Simulation summary

Formula, Symmetry, System, Theory, Remark, Result, measured
Cu6ScO8I, "Fm-3m, #225", -, DFT-r2SCAN, -, ΔE_hull 0.0 meV per atom; cohesive energy (E_coh) 4.43 eV atom⁻¹; density of states at the Fermi level 0.22 per eV per atom; band value of the electronic specific heat coefficient 8.2 mJ/(mol K²); density 5.97 g/cm^3; formation energy with SOC -1.216 eV atom⁻¹, -
Ru2Co3Ni2, "R3m, #160", -, PBEsol+DMFT, not the ground state, linear specific heat coefficient γ 61.593 mJ/(mol K²), -
"co-substituted AuSn (Pd on 5/10 Au sites, Zn on 1/10 Sn sites)", -, -, DFT-r2SCAN, -, (V_compound − V_elements)/V_elements -1.47 %; formation enthalpy -0.3728 eV/atom; energy above competing phases 0.0139 eV/atom, -
laurite (RuS2), -, P = 9 GPa, DFT-PBEsol, -, frequency of the lowest Γ-point optical mode (negative values denote imaginary frequencies) 188.0 cm⁻¹; linear CTE α_avg (300 K) 4.609 10⁻⁶/K; average Grüneisen parameter at 300 K 1.384; Cp at 300 K 60.54 J/(mol K); entropy at 298.15 K 52.17 J/(mol K), "RuS2 (Pa-3) at ambient pressure: heat capacity 60.81 J/(mol K) (powder, 298.15 K, adiabatic calorimetry); RuS2 (cubic, Pa-3) at ambient pressure: standard entropy 48 J/(mol K) (298 K)"
Sc3SiC, "Cmcm, #63", -, DFT-r2SCAN, -, ΔE_hull 51 meV per atom; cohesive energy (E_coh) 5.60 eV atom⁻¹; density of states at the Fermi level 0.44 per eV per atom; band value of the electronic specific heat coefficient 5.15 mJ/(mol K²); density 3.35 g/cm^3, -
Hf4Ni4BiSb3, "Fmm2, #42", -, PBEsol+DMFT, -, linear specific heat coefficient γ 16.49 mJ/(mol K²), -
Er6Ni2Sn, Immm, -, DFT-r2SCAN, 4f levels left out, ΔE_hull 32 meV per atom; density of states at the Fermi level 0.77 per eV per atom; band value of the electronic specific heat coefficient 16.38 mJ/(mol K²); density 9.38 g/cm^3; formation energy with SOC -0.453 eV atom⁻¹, -
Sc2SnN, R-3m, -, DFT-r2SCAN, -, ΔE_hull 48 meV per atom; cohesive energy (E_coh) 5.42 eV atom⁻¹; density of states at the Fermi level 0.27 per eV per atom; band value of the electronic specific heat coefficient 2.52 mJ/(mol K²); density 5.44 g/cm^3; formation energy with SOC -1.389 eV atom⁻¹, -
Sr6MgAg5, Immm, -, DFT-r2SCAN, -, ΔE_hull 74 meV per atom; cohesive energy (E_coh) 2.42 eV atom⁻¹; density of states at the Fermi level 0.91 per eV per atom; band value of the electronic specific heat coefficient 25.7 mJ/(mol K²); density 4.92 g/cm^3, -
Co3PdNi2, "P4/mmm, #123", "(101) surface, 4.9 Å thick layer", PBEsol+DMFT, -, linear specific heat coefficient γ 229.50 mJ/(mol K²), -
Am2Ge2O7, "Fd-3m, #227", -, DFT-r2SCAN, -, isochoric molar heat capacity at 50 K 33 J/(mol K); isochoric molar heat capacity at 100 K 82 J/(mol K); isochoric molar heat capacity at 200 K 167 J/(mol K); isochoric molar heat capacity at 298 K 212 J/(mol K); isochoric molar heat capacity at 600 K 256 J/(mol K); isochoric molar heat capacity at 1000 K 267 J/(mol K), -
Ta7Ru, "I4/mmm, #139", -, PBEsol+DMFT, -, linear specific heat coefficient γ 17.360 mJ/(mol K²), -
Na2NiF5, "C2/c, #15", -, r2SCAN+U, -, vibrational entropy at 50 K 16.8 J/(mol K); vibrational entropy at 100 K 53.6 J/(mol K); vibrational entropy at 200 K 132.0 J/(mol K); vibrational entropy at 298 K 194.4 J/(mol K); vibrational entropy at 600 K 320.8 J/(mol K); vibrational entropy at 1000 K 420.0 J/(mol K), -
BaCuZn2, "R-3m, #166", -, DFT-r2SCAN, -, ΔE_hull 17 meV per atom; cohesive energy (E_coh) 2.40 eV atom⁻¹; density of states at the Fermi level 0.63 per eV per atom; band value of the electronic specific heat coefficient 5.92 mJ/(mol K²); density 5.88 g/cm^3, -
Ru3Ag2Co2, C2/m, -, PBEsol+DMFT, -, linear specific heat coefficient γ 42.616 mJ/(mol K²), -
TaWCr2, "Fm-3m, #225", -, DFT-r2SCAN, -, ΔE_hull 142 meV per atom; cohesive energy (E_coh) 5.64 eV atom⁻¹; density of states at the Fermi level 0.57 per eV per atom; band value of the electronic specific heat coefficient 5.40 mJ/(mol K²); density 13.81 g/cm^3; formation energy with SOC 0.084 eV atom⁻¹, -
MgLu3O, "Pm-3m, #221", -, DFT-PBEsol, -, frequency of the lowest Γ-point optical mode (negative values denote imaginary frequencies) 98.74 cm⁻¹; linear CTE α_avg (300 K) 12.28 10⁻⁶/K; average Grüneisen parameter at 300 K 1.552; Cp at 300 K 120.10 J/(mol K); entropy at 298.15 K 179.40 J/(mol K), -
Fe9Al2Pt, P-3m1, on the lattice of Fe9Al2In, PBEsol+DMFT, -, linear specific heat coefficient γ 278.4 mJ/(mol K²), -
Co2CuIn2, "I4/mmm, #139", -, PBEsol+DMFT, -, linear specific heat coefficient γ 89.10 mJ/(mol K²), -
LaSc3Ga4, "Pmma, #51", -, DFT-r2SCAN, -, ΔE_hull 126 meV per atom; cohesive energy (E_coh) 4.00 eV atom⁻¹; density of states at the Fermi level 0.58 per eV per atom; band value of the electronic specific heat coefficient 10.88 mJ/(mol K²); density 5.54 g/cm^3, -
Y3US6, "P21/m, #11", -, DFT-r2SCAN, -, ΔE_hull 0.0 meV per atom; cohesive energy (E_coh) 5.85 eV atom⁻¹; density of states at the Fermi level 0.05 per eV per atom; band value of the electronic specific heat coefficient 1.3 mJ/(mol K²); density 4.91 g/cm^3; formation energy with SOC -2.283 eV atom⁻¹, -
CuAu3Zn6, "P21/m, #11", -, DFT-r2SCAN, -, ΔE_hull 20 meV per atom; cohesive energy (E_coh) 2.47 eV atom⁻¹; density of states at the Fermi level 0.23 per eV per atom; band value of the electronic specific heat coefficient 5.5 mJ/(mol K²); density 11.79 g/cm^3; formation energy with SOC -0.178 eV atom⁻¹, -
TiPd, "P4/mmm, #123", "(110) surface, 9.9 Å thick layer", PBEsol+DMFT, -, linear specific heat coefficient γ 12.150 mJ/(mol K²), -
Ca5VN5, "Pbcm, #57", -, DFT-r2SCAN, -, isochoric molar heat capacity at 50 K 25 J/(mol K); isochoric molar heat capacity at 100 K 90 J/(mol K); isochoric molar heat capacity at 200 K 177 J/(mol K); isochoric molar heat capacity at 298 K 218 J/(mol K); isochoric molar heat capacity at 600 K 257 J/(mol K); isochoric molar heat capacity at 1000 K 267 J/(mol K), -